Calculated properties

AuSn in P21/m
functional: DFT-PBEsol
atomic volume: 21 Å³ per atom
observed: AuSn (P63/mmc): volume 22.35 Å³/atom (diffraction)

Hf2PtPd in P4/mmm, tetragonal
functional: DFT (r2SCAN)
atomic volume: 18 Å³ per atom

CaAgSn in P-6m2, hexagonal
functional: DFT (r2SCAN)
atomic volume: 25 Å³ per atom

Ba2Pd3PtGa4 in P-4m2, tetragonal
functional: DFT (r2SCAN)
atomic volume: 21 Å³ per atom

TaPt6Sn in P4/mmm, tetragonal
functional: HISS
atomic volume: 16 Å³ per atom

YMn5Al7 in Cm, monoclinic
functional: DFT (r2SCAN)
atomic volume: 16 Å³ per atom

Ca2ZnO3 in Immm
functional: DFT (r2SCAN)
atomic volume: 13 Å³ per atom

ordered Sr3Si0.5Ge0.5O in Imm2, orthorhombic, under an applied pressure of 2 GPa
functional: DFT-PBEsol
atomic volume: 24 Å³ per atom

Rb3Au3Cl8 in C2/c, monoclinic
functional: r2SCAN+rVV10
atomic volume: 28 Å³ per atom
observed: volume 29.27 Å³/atom (diffraction)

MnAl in Pm-3m
functional: SevenNet-l3i5 (machine-learned potential)
atomic volume: 13 Å³ per atom

SrLaNiTaO6 in Cm, monoclinic
functional: r2SCAN+U
atomic volume: 13 Å³ per atom

Mg2Pd2In in Fdd2, orthorhombic
functional: DFT (r2SCAN)
atomic volume: 18 Å³ per atom

IrTa2O7 in P4/mbm, tetragonal
functional: r2SCAN+rVV10
atomic volume: 13 Å³ per atom

Cr2PdTe6 in P-31m, trigonal
functional: PET-OMat-S (machine-learned potential)
atomic volume: 26 Å³ per atom

Ti7GeV16O56 in R-3
functional: DFT (r2SCAN)
atomic volume: 15 Å³ per atom

C6H21GaN3P in Cc, monoclinic
functional: rVV10
atomic volume: 9 Å³ per atom

SiSb4Se7 in P-3m1, trigonal
functional: BEEF-vdW
atomic volume: 28 Å³ per atom

Be2Al2Si2P3N3 in P1
functional: DFT-PBEsol
atomic volume: 13 Å³ per atom

LaCuGa in P6_3/mmc, hexagonal
functional: DFT (r2SCAN)
atomic volume: 22 Å³ per atom

Ba2Ag2HfSe5 in C2/m, monoclinic
functional: r2SCAN+rVV10
atomic volume: 26 Å³ per atom

Li2PbGeS3Se in Cm, monoclinic, Cm ordering, 50% unlike pairs
functional: hybrid DFT (HSE06)
atomic volume: 22 Å³ per atom

CsFe(SeO4)2 in P-3m1, trigonal
functional: r2SCAN+U
atomic volume: 18 Å³ per atom

TiNbMoZn in P4mm, -3% uniaxial strain along [001]
functional: rVV10
atomic volume: 16 Å³ per atom

D019 ZrNi3
functional: DFT (r2SCAN)
atomic volume: 13 Å³ per atom
observed: volume 13.27 Å³/atom (diffraction)

Sn3Pb3S2Se4 in C2, monoclinic
functional: PET-OMAD-S (machine-learned potential)
atomic volume: 26 Å³ per atom

Li2TlAsSe2S2 in Fmm2, orthorhombic
functional: SCAN0
atomic volume: 24 Å³ per atom

Ta4Ge3P in R-3m, rhombohedral
functional: DFT (r2SCAN)
atomic volume: 17 Å³ per atom

NiIrGe2 in Pmc21, 1 + 1 superlattice
functional: LAK
atomic volume: 15 Å³ per atom

SiP in I4mm, tetragonal
functional: DFT (r2SCAN)
atomic volume: 16 Å³ per atom
observed: SiP (Cmc21): volume 20.64 Å³/atom (293 K, diffraction)

MgSc2SnO6 in R3, rhombohedral, under an applied pressure of 8 GPa
functional: DFT (LDA)
atomic volume: 11 Å³ per atom

Cd6TeS4Se in Cm, monoclinic
functional: DFT-PBEsol
atomic volume: 27 Å³ per atom

SrCaCu2Ga2 in P-3m1
functional: DFT (r2SCAN)
atomic volume: 22 Å³ per atom